Computed values

Y2Pt3CuAl4 (P-4m2) by r2SCAN => real permittivity ε′ at 633 nm -10, imaginary dielectric function ε2(633 nm) 12
InCrO3 (Pnma, no. 62), neutral Cr-site vacancy, Cr-rich conditions by r²SCAN+U => defect formation enthalpy ΔHf 7.55 eV
C8H6O2 (P21/c, no. 14) by HSE06+D3(BJ) => ΔEf -0.13 eV/atom
Co2Se2ICl (Pmm2) by r²SCAN+rVV10 => ρ_calc 5.66 g/cm³, energy above the convex hull of competing phases 107 meV/atom, cohesive energy of the solid 3.43 eV/atom
C4H14B5NO11 (P-1, no. 2) by r²SCAN+rVV10 => minimum hydrogen–oxygen bond distance d_min 0.98 angstrom, minimum hydrogen–nitrogen bond distance d_min 1.03 angstrom, minimum carbon–hydrogen bond distance d_min 1.09 angstrom, minimum boron–oxygen bond distance d_min 1.36 angstrom, minimum carbon–oxygen bond distance d_min 1.42 angstrom
Ge3S5Se (Cm, no. 8), ε_biax = +1% in the (001) plane by DSH => calculated band-gap energy 1.28 eV
LaMg2H7 (P41212, no. 92) by r2SCAN => EFG Vzz (La) 4.54 ×10²¹ V/m², asymmetry parameter of the electric field gradient at La 0.63, size of the La NMR quadrupolar coupling CQ 22.6 MHz, maximum lanthanum nuclear quadrupole resonance (NQR) frequency 4.65 MHz, EFG Vzz (Mg) -0.50 ×10²¹ V/m², asymmetry parameter of the electric field gradient at Mg 0.76
Hg3S2Se (P31m, no. 157) by PET-OMat-S (machine-learned potential) => ΔEf -0.14 eV/atom
CrSbS (P213, no. 198), at a temperature of 300 K by r2SCAN => lattice thermal conductivity 12 W/(m K), lattice thermal conductivity without isotope scattering 12 W/(m K), lattice thermal conductivity at a grain size of 100 nm 5.8 W/(m K), phonon thermal diffusivity 6.3 mm²/s, volumetric specific heat at constant volume 1.90 MJ/(m³ K), heat-capacity-weighted anharmonic linewidth (% of frequency) 0.46
(111) double perovskite NiMnIn2O6 surface, terminated by 3 O, with O beneath by r²SCAN+U => surface energy 1.34 J m⁻²
brownmillerite Sr2Fe2O5 (Ima2, no. 46) by r²SCAN+U (remark: without LO-TO splitting) => highest optical phonon frequency at Γ 695 cm^-1; vs measured: highest zone-centre phonon = 660 cm⁻¹ (Raman)
ordered Mg0.2Zn0.8Se0.4Te0.6 (R3m, no. 160) by PET-MAD-S 1.6+D3(BJ) (machine-learned potential) => elastic constant C44 20.08 GPa, Poisson's ratio from the Hill-averaged bulk and shear moduli 0.303, polycrystalline longitudinal sound velocity 3.980 km s⁻¹, vt (polycrystal) 2.117 km s⁻¹, Debye temperature derived from elastic moduli 236.3 K
Rh4Pt (Immm, no. 71) by r2SCAN => DOS at the Fermi level (SOC included) 1.34 per eV per atom, cohesive energy Ec including the spin-orbit interaction 5.25 eV/atom
CuInF5 (C2/c, no. 15) by r2SCAN => rigidity modulus 32.1 GPa, Young's modulus E 84.9 GPa, transverse contraction ratio 0.32, ρ_calc 4.86 g/cm³, bulk modulus of elasticity 74.1 GPa, universal anisotropy 3.6
Hf5FeRu4 (P4/mmm, no. 123) by r2SCAN => net spin moment 0.00 Bohr magnetons per atom
Ba2EuReO6 (I4/m, no. 87) by r2SCAN => hyperbolic spectral bandwidth Δ(ħω) 0.04 eV, mean ε2 over 800–2500 nm (interband only, no Drude term) 5.7
NbMnRh6 (P4/mmm, no. 123) by r2SCAN => net spin moment 0.00 Bohr magnetons per atom
Ba2MgFeO6 (Fm-3m) by r²SCAN+U => maximum oxygen nuclear quadrupole resonance (NQR) frequency 1.61 MHz
CuIn2AsS2 (I-4m2, no. 119), n-type conduction by r²SCAN + spin-orbit coupling (remark: The undoped crystal's own electrons and holes change the coefficient by 10 μV/K or more up to 10¹⁸ per cm³ at 300 K, up to 10¹⁹ at 600 K and up to 10¹⁹ at 900 K, and the second set's often at heavier doping and lower temperature too. Those values hang on the overlap, and on giving electrons and holes the same relaxation time. r2SCAN can close a real gap) => Seebeck coefficient α for a doping density of 1e+19/cm³ at room temperature -55 uV/K
mixed-valence perovskite CsAuI3 by MS2 => ΔEf -0.75 eV/atom
ordered Hg0.5Zn0.5S (Pmn21, no. 31), S-site F, 2a position with (x, y, z) = (0, 0.11, 0.61) by r²SCAN with HSE06 band edges => ZPL energy for hole capture by the -1 charge state 0.84 eV, Franck–Condon relaxation energy on hole trapping by the -1 charge state 0.54 eV
AuIn6Sn2 (P-62m, no. 189) by r2SCAN => DOS at the Fermi level (SOC included) 0.40 per eV per atom
Na4Sc3CrSe8 (R-3m, no. 166) by r²SCAN + spin-orbit coupling => mL(Cr) with spins along the a direction 0.001 μ_B
Sr2NBr(10-14) deposited on tetragonal BaTiO3(210) by r²SCAN+rVV10 => interface separation energy 2.19 J m⁻², shortest distance across the interface 1.86 angstrom, interface dipole barrier -1.33 eV